First-principles data

crystal; space group; system; method; remark; result; expt.
chalcopyrite CuAlS2; I-42d; -2% biaxial strain in the (110) plane; r2SCAN; -; "lattice constant a 5.285 angstrom; c-axis lattice parameter 10.26 angstrom; mass density 3.588 g/cm^3; mean NN distance 2.251 angstrom; smallest first-neighbour distance of copper 2.281 angstrom; distance from copper to the furthest atom in its first coordination sphere 2.293 angstrom"; "unstrained CuAlS2 (I-42d): a = 5.323 Å; unstrained CuAlS2 (chalcopyrite, I-42d): density = 3.47 g/cm³"
NiRhF6; R-3; +2.4% biaxial strain in the (0001) plane; r2SCAN; -; "lattice constant a 5.033 angstrom; c-axis lattice parameter 13.24 angstrom; mass density 4.727 g/cm^3; mean NN distance 1.934 angstrom; smallest first-neighbour distance of fluorine 1.929 angstrom; distance from fluorine to the furthest atom in its first coordination sphere 1.968 angstrom"; -
cotunnite-type BaH2; -; -; revPBE; -; "lattice constant a 6.925 angstrom; lattice parameter b 4.200 angstrom; c-axis lattice parameter 7.927 angstrom"; a = 6.81, b = 4.168, c = 7.87 Å (powder X-ray diffraction, on the paper's own axes)
BaRh3Sn2; P6/mmm; -3% biaxial strain in the (11-20) plane; r2SCAN; -; "lattice constant a 5.986 angstrom; c-axis lattice parameter 3.845 angstrom; mass density 9.249 g/cm^3; mean NN distance 2.725 angstrom; smallest first-neighbour distance of barium 3.393 angstrom; distance from barium to the furthest atom in its first coordination sphere 3.845 angstrom"; -
monoclinic LiBO2; -; -; revPBE; -; "lattice constant a 5.707 angstrom; lattice parameter b 4.421 angstrom; c-axis lattice parameter 6.933 angstrom; lattice parameter β 108.56 degrees"; a = 5.853, b = 4.346 Å (monoclinic, infinite BO2 chains, single crystal, P2_1/c setting, single-crystal XRD, on the paper's own axes)
perovskite KCoF3; Pm-3m; -; AM05; -; lattice constant a 4.045 angstrom; a = 4.071 Å (cubic perovskite, X-ray diffraction)
SrMgZn2Si2; C2/m; -; PBEsol; doubtful: the k-mesh, or the interpolation on it, may be too coarse; "lattice constant a 7.257 angstrom; lattice parameter b 4.213 angstrom"; -
SbTeI; C2/m; -; revPBE; it relaxed far from the starting structure; "lattice constant a 19.453 angstrom; lattice parameter b 4.366 angstrom; c-axis lattice parameter 11.656 angstrom; lattice parameter β 139.39 degrees"; a = 13.698, b = 4.229, c = 9.191 Å (monoclinic, single crystal, single-crystal XRD, on the paper's own axes)
ordered Sc0.625Al0.375N; P-4; -; r2SCAN; -; "lattice constant a 4.715 angstrom; c-axis lattice parameter 9.239 angstrom"; -
bixbyite Sc2O3; -; -; optB88-vdW; -; lattice constant a 9.858 angstrom; a = 9.845 Å (cubic)
Pb5Sn3S4Se4; Pmm2; In dopant on a Sn site (site 3 of 3), 1 in 6; r2SCAN; -; "lattice constant a 6.007 angstrom; lattice parameter b 6.021 angstrom; c-axis lattice parameter 12.10 angstrom; ⟨d⟩ from the doped site to its 6 NNs 2.973 angstrom; relative change in volume per atom -1.005 %"; -
GdScS3; Pnma; -; revPBE+D3; -; "lattice constant a 7.009 angstrom; lattice parameter b 9.343 angstrom; c-axis lattice parameter 6.258 angstrom"; a = 7.036, b = 9.457, c = 6.383 Å (diffraction, on the paper's own axes)